Simulation summary

When Ge2 Ir1 Mg3 Sc3 in P-62m is calculated with r²SCAN, the optical dielectric constant (real part, 633 nm) is 2.0 and the Im(ε) at 633 nm is 12.

We ran TM on AgNiIn3 in P3m1 and found that its formation energy is -0.09 eV/atom.

When pyrite-type OsSe2 is calculated with r²SCAN, the ε_2^inter(0.5 eV) is 0.85, the ε_2^inter(0.75 eV) is 0.71, the ε_2^inter(1 eV) is 0.76, the ε_2^inter(1.25 eV) is 0.81, the ε_2^inter(1.5 eV) is 1.5 and the ε_2^inter(2 eV) is 7.6.

When RaCmCl5 in C2/c is calculated with r2SCAN+rVV10, the hole mass 18° off [10−1] is 0.91 mₑ, the hole mass 5° off [101] is 1.9 mₑ and the m_h* (∥ b) is 8.6 mₑ.

We ran AMSET without the carriers' screening of phonons (r2SCAN's bands fitted to HSE06's, with spin-orbit coupling) on LiGaTeS in I212121 and found that its fraction of electron scattering due to polar phonons in the pure crystal at 600 K is 95 %, its AMSET peak σS² along the most favourable axis divided by σS² along the least favourable axis at equal n-type doping and 600 K is 1.5, its peak n-type thermoelectric power factor S²σ at 600 K along the most favorable axis, from AMSET is 11.4 μW/(cm K²), its electron conductivity σ_n at 600 K (10¹⁹ electrons/cm³, AMSET) is 38 S/cm and its electron mobility at n = 10¹⁹ cm⁻³ and 600 K (AMSET) is 24 cm²/(V s).

When Ca3 Pt1 Sn5 in P-62m is calculated with r²SCAN, the bulk modulus K is 54 GPa.

When Ca2 O6 V1 Zr1 in P21/c is calculated with r2SCAN+U, the DOS effective mass m_d* of the conduction band is 1.9 mₑ, the N_c at 300 K is 6.5e+19 per cm³, the spacing of the two lowest conduction bands in the spin channel of the CBM is 0.00 eV, the exchange splitting between the conduction band minima of the two spin channels is 0.68 eV, the hole effective mass m_p* is 6.8 mₑ and the hole DOS mass m_dh is 6.5 mₑ.

When Mn2 Rh1 Zn1 in F-43m is calculated with r²SCAN (remark: metallic, and in good metals electrons carry most of the heat), the Pugh ratio (K/G) is 2.90, the longitudinal wave velocity is 4.82 km s⁻¹, the shear-wave speed c_s is 2.34 km s⁻¹, the Debye-averaged speed of sound is 2.63 km s⁻¹, the θ_Debye is 326 K and the minimum lattice contribution to the thermal conductivity is 0.92 W/(m K).

We ran r²SCAN on Mg2 Pd2 Rh1 Zn5 in P4/mbm and found that its average Mg Bader charge is 1.58 e, its average Rh Bader charge is -0.72 e, its average Pd Bader charge is -1.27 e and its average Zn Bader charge is 0.02 e.

We ran EAM (force field) on Cu2 W1 in P6/mmm (constrained to the TiCu2 lattice) and found that its lowest optical phonon frequency at Γ (imaginary shown as negative) is -37.12 cm⁻¹.

We ran HSE on Al1 In1 La1 in P63/mmc (remark: doubtful: it relaxed to a cell whose proportions differ from the given one's by over 8%) and found that its theoretical bandgap energy is 0.00 eV.

When wurtzite-derived Mg2PN3 is calculated with PET-OMAD-S (machine-learned potential), the cell volume per atom is 10.8 Å³ per atom. Experiment gives Mg2PN3 (Cmc21) a volume of 10.87 Å³/atom (diffraction).

When Ir3 Mo1 Zr4 in I4/mmm is calculated with r²SCAN, the density of states N(E) averaged over approximately E_F ± 0.4 eV is 0.442 states/eV per atom.

We ran r2SCAN+rVV10 on Pt1 Ta2 Te6 in C2/m and found that its optical dielectric constant (real part, 633 nm) is 5.0 and its Im(ε) at 633 nm is 10.

We ran r2SCAN+rVV10 and r2SCAN on orthorhombic GeS2 and found that its single-crystal elastic constant C11 is 56.0 GPa, its single-crystal elastic constant C12 is 12.4 GPa, its single-crystal elastic constant C13 is 19.6 GPa, its single-crystal elastic constant C22 is 72.4 GPa, its single-crystal elastic constant C23 is 7.5 GPa and its single-crystal elastic constant C33 is 23.4 GPa.

When CuIn3As2Te2 in P-4m2 is calculated with GW (G0W0@HSE06), the quasi-particle pole strength at the valence band top is 0.74 and the Z factor at the conduction band edge is 0.76.

We ran r²SCAN on K1 Na1 Nb1 O5 Pr1 in P4/nmm (temp. 300 K) and found that its a-axis κ_ph within one 100 nm crystallite is 2.5 W/(m K), its b-axis κ_ph within one 100 nm crystallite is 2.5 W/(m K) and its κ_L along c in a single 100 nm grain is 1.6 W/(m K).

When C9H9NO2 in P-1 is calculated with r2SCAN+rVV10 shifted to the HSE06 gap, the RI at 589 nm (vibration direction 35° from a) is 1.54, the RI at 589 nm (33° from the c axis) is 1.93 and the index of refraction at 55° to the b-axis for a wavelength of 589 nm is 2.09.

When Ag1 Au1 Cu1 Zn2 in Cmcm is calculated with r²SCAN, the distance between the nearest copper and zinc atoms is 2.65 Å, the distance between the nearest gold and zinc atoms is 2.67 Å and the distance between the nearest silver and zinc atoms is 2.74 Å.

When Mg1 O6 Ra2 Ru1 in Fm-3m is calculated with r²SCAN (remark: With all its spins parallel, the crystal lies 17 meV per spin above this order in r2SCAN, which is far more than in the model. So its spins don't follow the model, and none of these values can be relied on), the average ruthenium spin moment with its induced spin polarisation included is 1.89 μB.

We ran r²SCAN on Ir1 Ni1 O4 in Cmmm and found that its G is 90 GPa and its Young's modulus of elasticity is 236 GPa.

We ran r²SCAN on Al6 La1 Y5 in Immm and found that its Fermi-level density of states is 0.37 per eV per atom.

When a Mg substitutional on As (MgAs) in anorpiment (As2S3) (Wyckoff position 2i (0.06, 0.14, 0.33)) is calculated with r2SCAN+rVV10 with HSE06 band edges, the (+/-) transition level above the valence band is 0.97 eV and the (+/-) transition level below the conduction band is 1.66 eV.

We ran HSE on Mg1 Na2 S4 Th1 in P2/m and found that its theoretical minimum direct energy gap is 3.17 eV, its theoretical fundamental gap including spin–orbit effects is 3.13 eV and its theoretical smallest same-k valence-to-conduction gap with SOC is 3.16 eV.